r2SCAN with spin–orbit coupling run on ZrSe₅ (Cmcm, no. 63) (remark: The undoped crystal's own electrons and holes change the coefficient by 10 μV/K or more up to 10¹⁸ per cm³ at 300 K, up to 10¹⁹ at 600 K and up to 10²⁰ at 900 K, and the second set's often at heavier doping and lower temperature too. Those values, of which some even have their sign reversed, hang on the gap, and on giving electrons and holes the same relaxation time. r2SCAN usually makes a gap too narrow. HSE06 gives these bands a gap of 0.19 eV) finished: c-axis Seebeck coefficient αc (undoped, T = 300 K) = 75 uV/K, c-axis Seebeck coefficient αc (undoped, T = 600 K) = 53 uV/K, c-axis Seebeck coefficient αc (undoped, T = 900 K) = 33 uV/K
DFT-r2SCAN run on Sr₂CuZnGa₂ (Ibam, no. 72) finished: ρλ along the worst axis = 99.0 ×10⁻¹⁶ Ω m²
r2SCANh run on Sr5Nb4O15 (P-3c1) finished: mean atomic volume = 13.2 Å³ per atom; vs lab value: volume = 13.30 Å³/atom (293 K, diffraction)
DFT-r2SCAN run on La₃Pd₂Zn₂Ge₄ (Immm, no. 71) finished: formation enthalpy = -0.86 eV per atom
DFT-r2SCAN run on MgPdPt (Pm, no. 6) finished: shortest Mg–Pt bond length = 2.68 angstrom, shortest Mg–Pd bond length = 2.69 angstrom, shortest Pd–Pt bond length = 2.74 angstrom
HSE06 with spin–orbit coupling run on AsOF (Cc), electrons finished: maximum S²σ/τ at 300 K for abs(S) ≥ 100 μV/K = 22 ×10¹⁰ W/(m K² s)
DFT-r2SCAN run on trigonal bismuth orthophosphate finished: Fröhlich coupling constant α for electrons = 4.86, binding energy of the electron polaron = 255 meV, average ħω_LO = 49 meV
DFT-r2SCAN run on Ta₆Nb₅Ir (Immm, no. 71) finished: reflectivity (450 nm) = 53 %, reflectivity (550 nm) = 56 %, reflectivity (633 nm) = 59 %, reflectivity (650 nm) = 60 %
DFT-r2SCAN run on YBi₂O₄Se (P4/mmm, no. 123) finished: formation enthalpy = -1.91 eV per atom
DFT-r2SCAN run on Ni₅Pt₄ (I4/mmm, no. 139) finished: magnetization M = 0.65 μ_B/atom
DFT-r2SCAN run on LiRaPO₄ (P31c, no. 159) finished: mean atomic volume = 14.7 Å³ per atom
DFT-r2SCAN run on LaY₂InN (P4/mmm, no. 123) finished: bare intraband plasma frequency ħω_p = 3.04 eV, lowest plasmon energy = 0.60 eV, interband threshold energy Eib = 0.64 eV, optical transparency window width ΔE above the plasmon = 0.04 eV, solar absorptivity of the opaque material = 50 %, visible transmittance T_vis at a film thickness of 10 nm = 28 %
DFT-HSE06 run on Ti2MoRu9 (P-3m1) finished: lowest Γ-point phonon frequency excluding acoustic modes (imaginary reported as negative) = 80.12 1/cm
DFT-r2SCAN run on ScCoC2 (P4/nmm), (111) surface, ending in C over ScC finished: scalar surface stress ½ Tr f (positive if tensile) = 2.3 N/m
DFT-r2SCAN run on Ca₇In₃N₂ (Cmmm, no. 65) finished: C11 = 94.4 GPa, C12 = 24.0 GPa, C13 = 32.5 GPa, C22 = 70.6 GPa, C23 = 38.4 GPa, C33 = 81.1 GPa
DFT-r2SCAN run on CaPdPt₂O₆ (Cmmm, no. 65) finished: mean atoms-in-molecules (AIM) basin volume for Ca = 11.1 Å3, mean atoms-in-molecules (AIM) basin volume for Pd = 16.0 Å3, mean atoms-in-molecules (AIM) basin volume for Pt = 13.1 Å3, mean atoms-in-molecules (AIM) basin volume for O = 10.8 Å3
r2SCAN+U run on MgV₄O₈ (Pm, no. 6) finished: principal EFG component Vzz at the Mg site = -1.95 ×10²¹ V/m², quadrupole asymmetry parameter for magnesium = 0.41, magnitude of CQ(Mg) = 9.39 MHz, highest ν_NQR(Mg) = 2.73 MHz
DFT-r2SCAN run on Rb₃Hg₂F₉ (P-3m1, no. 164) finished: ΔE_hull = 46 meV per atom, cohesive energy = 2.82 eV per atom, mass density = 5.34 g cm⁻³, ΔEf with SOC = -2.031 eV per atom
DFT-r2SCAN run on La4Ga2Al (R-3m) finished: lattice parameter along the a axis = 5.281 angstrom, lattice parameter c = 25.75 angstrom, mass density = 5.783 g cm⁻³, average nearest-neighbour interatomic distance = 3.170 angstrom, closest atom–atom distance = 3.136 angstrom
DFT-r2SCAN run on Mn₄CoAu (P4₂/mmc, no. 131), (210) face finished: E_vac − EF = 4.14 eV
r2SCAN with HSE06 band edges run on PZT 80/20 (Cm, no. 8), fluorine dopant on an oxygen site (F_O), Wyckoff site 4b, x = 0.17, y = 0.24, z = 0.32, growth conditions minimizing the defect formation energy (remark: further charges may be stable) finished: formation energy (charge +1, Fermi level at VBM) = -2.27 eV
r2SCAN+rVV10 with HSE06 band edges run on P-3m1 lanthanum oxide (0001)/Pm-3m cesium lead fluoride (100) heterostructure finished: valence band discontinuity ΔEv (positive if higher in La₂O₃) = -1.14 eV
HSE06 with spin–orbit coupling run on Si0.25Ge0.75/Si0.09375Ge0.90625 on Si0.0625Ge0.9375(001) finished: conduction band discontinuity ΔEc (positive if higher in Si₀.₀₉₃₇₅Ge₀.₉₀₆₂₅) = 0.071 eV, valence band discontinuity ΔEv (positive if higher in Si₀.₂₅Ge₀.₇₅) = -0.094 eV, calculated band gap Eg of Si₀.₂₅Ge₀.₇₅ = 0.823 eV, calculated band gap Eg of Si₀.₀₉₃₇₅Ge₀.₉₀₆₂₅ = 0.799 eV
DFT-r2SCAN run on Ti₂Nb₁₀InSn₃ (Pmmm, no. 47) finished: mean atomic volume = 18.6 Å³ per atom
r2SCAN+U run on Ba2CuMo2F14 (C2/c) finished: mean atoms-in-molecules (AIM) basin volume for Ba = 23.9 Å3, mean atoms-in-molecules (AIM) basin volume for Cu = 9.9 Å3, mean atoms-in-molecules (AIM) basin volume for Mo = 10.6 Å3, mean atoms-in-molecules (AIM) basin volume for F = 14.6 Å3
DFT-r2SCAN run on Mo₄CrFe₃Si₄ (Pm, no. 6) (remark: the magnetic order is undecided) finished: magnetization M = 0.00 μ_B/atom
r2SCAN+rVV10 run on Zr₀.₉₅₂W₀.₀₄₈S₂ (P-3m1, no. 164), random-alloy phase finished: mixing energy per atom (ΔE_mix) = 14.9 meV per atom, solid-solution interaction parameter W = 0.984 eV per shared site, net spin magnetic moment per atom = 0.03 μ_B/atom, mass density = 3.91 g cm⁻³, deviation from Vegard's law, (V − V_Vegard)/V_Vegard = 0.1 %
HSE06 with spin–orbit coupling run on RuAl2 (I4/mmm), holes finished: Seebeck coefficient at 300 K and a carrier concentration of 1e+18 cm⁻³ = 419 uV/K, Seebeck coefficient at 300 K and a carrier concentration of 1e+19 cm⁻³ = 228 uV/K, Seebeck coefficient at 300 K and a carrier concentration of 1e+20 cm⁻³ = 79 uV/K, Seebeck coefficient at 300 K and a carrier concentration of 1e+21 cm⁻³ = 39 uV/K
DFT-r2SCAN run on Rh2Pt4Sb (C2/m) finished: mean atoms-in-molecules (AIM) basin volume for Rh = 14.5 Å3, mean atoms-in-molecules (AIM) basin volume for Pt = 16.1 Å3, mean atoms-in-molecules (AIM) basin volume for Sb = 14.9 Å3
DFT-HSE06 run on Sr₂ZnP₂ (Cmc2₁, no. 36), lithium dopant on a zinc site (Li_Zn) finished: acceptor level (0/-) above Ev = 0.02 eV, acceptor level (0/-) below Ec = 1.52 eV
DFT-PBEsol run on NiLi3 (P4/mmm) finished: lowest Γ-point phonon frequency excluding acoustic modes (imaginary reported as negative) = 100.9 1/cm
DFT-PBEsol run on CsZnBiBr6 (P312) finished: elastic constant C33 = 14.26 GPa, elastic constant C44 = 5.17 GPa, VRH Poisson's ratio = 0.345, vL (polycrystal) = 2.169 km s⁻¹, vt (polycrystal) = 1.054 km s⁻¹, θD from the mean sound velocity = 104.3 K